Calculated properties

crystal, symmetry, case, lab value, theory, remark, result
tetragonal In5N2As3, "I-4m2, tetragonal", -, -, DFT (LDA), -, computed bandgap 0.00 eV
"crystalline Ir3Pt–hafnium silicate interface, with 4.5 interfacial O atoms per nm²", -, -, -, DFT-r2SCAN, a learned potential made the glass, work function of the metal surface exposed by separating the interface 6.060 eV; unrelaxed W_sep 0.819 J m-2
tetragonal AgIn2PSe2, "I-4m2, tetragonal", "Cr_In, in the growth that favours it most", -, r²SCAN+rVV10 with HSE06 band edges, further charges may be stable, defect formation enthalpy with the Fermi energy at midgap 1.63 eV
orthorhombic TbCoGe, "Pnma, orthorhombic", -, -, DFT-r2SCAN, -, rigidity modulus 58.0 GPa; modulus of elasticity 138 GPa; negative ratio of transverse to axial strain 0.19; density 9.03 g/cc; inverse volume compressibility 73.2 GPa; universal anisotropy index (5G_V/G_R + K_V/K_R − 6) 0.58
C11H8CdClN3S, P-1, -, -, r²SCAN+rVV10, -, stiffness matrix element C24 2.0 GPa; stiffness matrix element C25 2.0 GPa; stiffness matrix element C26 3.3 GPa; stiffness matrix element C34 -3.1 GPa; stiffness matrix element C35 -1.4 GPa; stiffness matrix element C36 1.7 GPa
monoclinic YIn3S6, "P21/m, monoclinic", "Mg_In, site 2e at 0.6 0.25 0.17", -, r²SCAN with HSE06 band edges, -, no. of unpaired electrons for defect charge +1 0.00; no. of unpaired electrons for defect charge 0 1; no. of unpaired electrons for defect charge -1 0.00
orthorhombic magnesium silicon nitride, -, "+2.25% biaxial strain in the (100) plane, other dimensions held", "MgSiN2 (Pna21): smallest direct gap 6.35 eV (film, optical transmittance)", HISS, -, computed minimum direct band gap 6.451 eV
orthorhombic Pd3Co2, "Cmmm, orthorhombic", -, -, BEEF-vdW, -, density of states N(E) averaged over approximately E_F ± 0.2 eV 1.039 states/eV per atom; spin polarisation of the electronic states near the Fermi level -75.52 %; largest on-site spin moment 1.993 μ_B